Computed values

Task: estimate the MACE-MPA-0 (machine-learned potential) result for triclinic Hg₄Zn₄Se₇S [P1, no. 1].
Answer: volume 26.6 Å³ per atom

Q: What does HSE06 hybrid DFT give for orthorhombic Fe₆In₂SnPb₃ intermetallic [Imm2, no. 44] (external pressure of 9 GPa) (remark: not the ground state)?
A: The volume is 18.5 Å³ per atom.

Q: What does r²SCAN+SOC give for cubic SiC₂P₄ [Pn3̄m, no. 224]?
A: The volume is 49.7 Å³ per atom.

Q: What does LC-ωPBE give for trigonal RbK₃Na₂As₂ (rubidium potassium sodium arsenide) [P3m1, no. 156]?
A: The volume is 32.5 Å³ per atom.

Q: What does r2SCAN meta-GGA give for monoclinic Cs₃K₂Sr₂Ta₂O₈F₃ [C2/m, no. 12]?
A: The volume is 23.6 Å³ per atom.

Task: estimate the vdW-DF3-opt2 result for Pb3SeTe2 [P-3m1].
Answer: volume 32.6 Å³ per atom

Task: estimate the r2SCAN meta-GGA result for tetragonal CrCuAl intermetallic [P4/nmm, no. 129].
Answer: volume 12.8 Å³ per atom

Task: estimate the r2SCAN meta-GGA result for cubic Laves phase PrMg₂.
Answer: volume 27.6 Å³ per atom
Experimentally, PrMg2 (Fd-3m) has a volume of 27.33 Å³/atom (diffraction).

Q: What does r²SCAN+rVV10 give for C6H18Cl4N2Pt [P21/c]?
A: The volume is 10.0 Å³ per atom.
Experiment gives it a volume of 10.65 Å³/atom (293 K, diffraction).

Q: What does PET-OMat-S+D3(BJ) (machine-learned potential) give for rutile tin dioxide [P4₂/mnm, no. 136] (-1.2% strain applied along the [100] axis)?
A: The volume is 12.4 Å³ per atom.
When unstrained SnO2 (P42/mnm) is measured, the volume is 11.91 Å³/atom (diffraction).

Task: estimate the BEEF-vdW result for orthorhombic YGa intermetallic [Cmcm, no. 63].
Answer: volume 24.1 Å³ per atom
When it is measured, the volume is 23.79 Å³/atom (diffraction).

Task: estimate the r2SCAN meta-GGA result for Hf3Au2Ga4 [C2/m].
Answer: volume 17.6 Å³ per atom